Task: estimate the PBEsol result for Cd(Tl) in F₆TaTl [R3̄] (1 in 4).
Answer: lattice constant a 6.052 Å, lattice constant c 16.46 Å, mean distance from the doped site to its 6 nearest neighbours 2.600 Å and change in volume per atom -4.677 %

Task: estimate the PBEsol+U result for Cu₂O₃Sr [Cmmm].
Answer: strongest infrared line 506 cm-1, strongest infrared line's intensity 1192 km/mol, total infrared intensity 3243 km/mol and highest polar longitudinal frequency 655 cm-1

Task: estimate the r2SCAN result for Al₂Ga₂Zn₅ [Imma].
Answer: plasma frequency 6.88 eV, rms Fermi velocity 9.60 ×10⁵ m/s, resistivity times mean free path 10.7 ×10⁻¹⁶ Ω m², lowest plasma frequency 6.51 eV, highest plasma frequency 7.56 eV and resistivity times mean free path along best axis 9.42 ×10⁻¹⁶ Ω m²

Q: What does r2SCAN+rVV10 give for C₁₈H₁₂BeN₂O₂S₂ [Aea2]?
A: The mean electron mass is 5.20 m_e.

Q: What does r2SCAN+rVV10 give for tetragonal CuGaSe₂(110) covered by orthorhombic SrSnO₃(001)?
A: The work of separation is 1.14 J/m², the shortest distance across is 1.89 Å and the interface dipole is -0.974 eV.

Task: estimate the PBEsol result for Cu₂GaInSe₄ [I4̄] (-1% uniaxial strain along [110]).
Answer: lowest optical phonon at the zone centre (negative if imaginary) 58.70 cm⁻¹

Q: What does r2SCAN give for the (110) surface of Ca3LaIr [C2/m] (ending in 2 Ca over Ir)?
A: The tensile surface stress averaged over directions is 0.7 N/m.

Q: What does r2SCAN+U give for CdCoO₄Pb [Imma]?
A: The mean spins with what they induce (Co) is 3 μB.

Task: estimate the r2SCAN result for AlB2-type WB2 [P6/mmm] (no spin).
Answer: volume 8.8 Å³/atom
Measurements on WB2 (P6/mmm) find a volume of 8.03 Å³/atom (diffraction).

Task: estimate the r2SCAN+rVV10 result for Cs2Sr3Cl8 [C2/m].
Answer: nearest neighbours (Sr–Cl) 2.85 Å and nearest neighbours (Cs–Cl) 3.39 Å

Task: estimate the r2SCAN result for Ca₂Ga₂Sn [Cmmm] (remark: metallic, and in good metals electrons carry most of the heat).
Answer: bulk over shear modulus 1.53, longitudinal sound speed 4.20 km/s, transverse sound speed 2.48 km/s, mean sound speed 2.75 km/s, Debye temperature 284 K and minimum lattice thermal conductivity 0.62 W/(m K)

Q: What does r2SCAN+rVV10 with HSE06 band edges give for orthorhombic Ca₂Ge(011) with a cubic InAs(110) overlayer?
A: The valence offset (film less substrate) is -0.764 eV and the conduction offset (film less substrate) is -1.17 eV.

Q: What does r2SCAN give for AlAs₄Ga₅Sb₂ [P3m1]?
A: The volume is 24.8 Å³/atom.

Q: What does HSE06 give for K2ZnSnSe4 [I-42m] (on the lattice of Tl2ZnSnSe4)?
A: The computed smallest direct gap is 2.904 eV.

Task: estimate the r2SCAN result for VCr2Co5 [I4/mmm].
Answer: largest spin moment within a sphere 2.58 μB

Q: What does HSE06 give for V(O) in HfO₄Si [I4₁/amd]?
A: The transition level above valence band (+2/+1) is 2.98 eV, the transition level below conduction band (+2/+1) is 4.25 eV, the transition level above valence band (+1/0) is 3.08 eV and the transition level below conduction band (+1/0) is 4.16 eV.

Task: estimate the r2SCAN result for Al₃GaN₄ [Pm].
Answer: largest Pockels coefficient 1.79 pm/V, largest n3r 17.6 pm/V and largest n3r over the permittivity along the field 1.88 pm/V

Q: What does HSE06 give for C₁₆H₂₁BrO [P2₁]?
A: The computed band gap is 4.59 eV.

Task: estimate the r2SCAN result for Y5Ag2Sb [I4/mcm].
Answer: unscreened plasma energy of free electrons 2.08 eV, least unscreened plasma energy over polarisations 1.91 eV, lowest plasmon 12.99 eV, plasmonic quality −ε1/ε2 at 633 nm 0.37, sunlight absorbed by an opaque piece 45 % and daylight through a 10 nm film 42 %

Task: estimate the r2SCAN result for D019 Co₃Pt.
Answer: percent change of axes for 1 percent of volume (a) 0.35 and percent change of axes for 1 percent of volume (c) 0.31

Task: estimate the r2SCAN result for Ir₅SnZr₂ [Pbam].
Answer: energy of formation -0.79 eV/atom

Q: What does r2SCAN give for AlC₂SiV₄ [P6̄m2]?
A: The resistivity at 300 K of a square wire 8 nm wide in r2SCAN, with any correction for spin-orbit coupling is 22.4 μΩ cm, the Drude lifetime of the electrons at 300 K in r2SCAN, with any correction for spin-orbit coupling is 17.0 fs, the phonon-limited resistivity at 77 K by Ziman's formula in r2SCAN, with any correction for spin-orbit coupling is 1.42 μΩ cm, the plasma energy in r2SCAN, with any correction for spin-orbit coupling is 3.86 eV, the rise of the phonon-limited resistivity with temperature at 300 K in r2SCAN, with any correction for spin-orbit coupling is 0.453 % per K and the ratio of the highest to the lowest resistivity by direction is 8.86.

Q: What does r2SCAN give for Cs₂P₃ (110) [Fmmm]?
A: The surface energy is 0.16 J/m2.

Task: estimate the r2SCAN+U result for a random alloy of Ni₀.₉₃₈Sn₀.₀₆₂O [Fm3̄m].
Answer: mixing energy 54.7 meV/atom, interaction parameter 1.867 eV per shared site, density 6.80 g/cm³ and volume above Vegard's law 0.6 %